Calculated properties

We ran r2SCAN meta-GGA on TaNiAu (C2/m) and found that its volume is 15.0 Å³/atom.

When CaMgIn (P4/nmm) is calculated with r2SCAN meta-GGA, the volume is 27.9 Å³/atom.

We ran HSE06+D3 on Bi2TeSe2 (R-3m) and found that its volume is 28.8 Å³/atom.

We ran DFT-LDA on beta-TeO3 ((10-10) plane strained biaxially by +1.6%) and found that its volume is 11.6 Å³/atom. Experiment gives unstrained TeO3 (R-3c) a volume of 11.35 Å³/atom (diffraction).

When Hf2ZrSnSe8 (C2/m) is calculated with r²SCAN+rVV10, the volume is 26.3 Å³/atom.

We ran r²SCAN+rVV10 on C20O2I2F8 (P21/c) and found that its volume is 12.7 Å³/atom. In experiments on it, the volume is 13.07 Å³/atom (100 K, diffraction).

We ran r2SCAN meta-GGA on La2BiH2I (P-3m1) and found that its volume is 24.4 Å³/atom.

When Zr3Bi (P63/mmc) is calculated with MS1, the volume is 22.8 Å³/atom.

We ran r²SCAN+rVV10 on MnGaSn2S5 (Cmc21) and found that its volume is 21.8 Å³/atom.

We ran vdW-DF3-opt1 on HfZrSnS6 (Cm) and found that its volume is 22.4 Å³/atom.

We ran r2SCAN meta-GGA on CsKBrI (R3m) (+1% uniaxial deformation along [0001]) and found that its volume is 46.7 Å³/atom.

We ran r2SCAN meta-GGA on Sc2Pd5Zn (Pbam) and found that its volume is 15.5 Å³/atom.